Calculated properties

Calculations on Ba4GeSI2 (space group P2/m) with HSE06 hybrid DFT yield a calculated band-gap energy of 0.31 eV.

Calculations on Li2FeF5 (space group C2/c) with HSE06 hybrid DFT yield a calculated band-gap energy of 4.96 eV.

Calculations on CuCdBr4 (space group P21/c) with HSE06 hybrid DFT yield a calculated band-gap energy of 2.09 eV.

Calculations on Ni4GeSi3 (space group #31) with HISS yield a calculated band-gap energy of 0.00 eV.

With HSE06 hybrid DFT, we obtain for potassium aurate(III) (KAuO2) (space group #47) a calculated band-gap energy of 2.87 eV.

Calculations on Fr2Ag2ZrTe4 (space group #21) with HSE06 hybrid DFT yield a calculated band-gap energy of 2.05 eV.

Calculations on LaTi2PdRh (space group #42) with DFT-LDA yield a calculated band-gap energy of 0.00 eV.

Calculations on Ag3OsCl2F6 (space group #12) with HSE06 hybrid DFT yield a calculated band-gap energy of 2.04 eV.

With rev-vdW-DF2, we obtain for WReSeTe3 (space group #156) (remark: doubtful) a calculated band-gap energy of 0.00 eV.

Calculations on lithium gallium nitride (Li3GaN2) (space group #206) (-1% biaxial strain in the (110) plane) with r2SCAN meta-GGA yield a calculated band-gap energy of 3.12 eV. As measured, unstrained Li3GaN2 (cubic, Ia-3) has a band gap of 4.15 eV.

Calculations on BeO (space group P63mc) with dielectric-dependent hybrid r2SCAN yield a calculated band-gap energy of 11.76 eV. In experiments on BeO (wurtzite, P63mc), the band gap is 10.59 eV.

Calculations on CsNp3O9 (space group P6/mmm) with HSE06 hybrid DFT yield a calculated band-gap energy of 2.44 eV.

Calculations on inverse perovskite Ba3PbO (space group #221) with HSE12s yield a calculated band-gap energy of 0.00 eV.

With r2SCAN+rVV10, we obtain for ferrous thiocyanate (Fe(SCN)2) (space group #12) a calculated band-gap energy of 0.78 eV. Measurements on it find a band gap of 3.2 eV (powder, diffuse reflectance).

Calculations on NiPdVSe4 (space group Imma) with HSE06 hybrid DFT yield a calculated band-gap energy of 0.00 eV.

With HLE17, we obtain for Pb2SnSTe2 (space group #139) (at 1.5 GPa) a calculated band-gap energy of 0.75 eV.